## rock-salt CaO
PBEsol results
B_0: 116 GPa
measured: bulk modulus = 105.9 GPa (rocksalt)

## PbSb₂S₄ [R3̄m]
r2SCAN, of the electrons alone, at long wavelengths results
optical refractive index: 3.696
optical birefringence: 1.129

## Cu₂ZnHfSe₄ [I4̄]
PBEsol results
E_form: -0.58 eV/atom

## HInO₂ [Pmn2₁]
HSE06 results
computed minimum direct band gap: 3.724 eV
measured: optical gap = 3.7 eV (at an unstated temperature, by diffuse reflectance, on a powder)

## CeP₂O₇ [R3̄], no spin
r2SCAN results
mean atomic volume: 17.9 Å³/atom

## B32 NaTl
PBEsol results
magnetization M: 0.00 Bohr magnetons per atom

## LaRhTe [Pnma]
r2SCAN results
mean atomic volume: 24.9 Å³/atom

## rock-salt CaSe, +1% biaxial strain in the (001) plane
PET-OMat-S (machine-learned potential) results
mean atomic volume: 27.0 Å³/atom

## WMo2S6 [Cm], sheet, 4 layers
PET-OMAD-S+D3(BJ) (machine-learned potential) results
cleaving energy: 0.93 J m-2

## TiAgIr₂ [P4/mmm], on the lattice of TiAgAl2
PBEsol results
density of electronic states g(E) within roughly 0.2 eV on either side of the Fermi level: 0.860 states/eV per atom
⟨v_F⟩: 2.867 10⁵ m/s
free-carrier plasma energy averaged over all directions: 4.018 eV
intraband plasma frequency ω_p (E ∥ ab): 4.368 eV
intraband plasma frequency ω_p (E ∥ c): 3.204 eV
directionally averaged resistivity–mean free path product: 10.49 10⁻¹⁶ Ω m²

## La₂NiCrO₆ [P1̄]
r2SCAN+U results
mass density: 6.85 g/cm3

## ReBe₄Si [F4̄3m]
anisotropic Eliashberg theory in r2SCAN results
T_c (anisotropic Eliashberg, r2SCAN): 9.1 K

## LiBaSb [P-6m2]
HSE06 results
computed lowest direct bandgap: 1.25 eV

## Ba2NiCoO6 [Pmma]
r2SCAN results
mean atomic volume: 13.1 Å³/atom

## CsNbPo₃ [P6₃/mmc]
r2SCAN+rVV10 results
mean atomic volume: 37.2 Å³/atom

## ZrPdSi [F4̄3m]
r2SCAN results
E_form: -0.85 eV/atom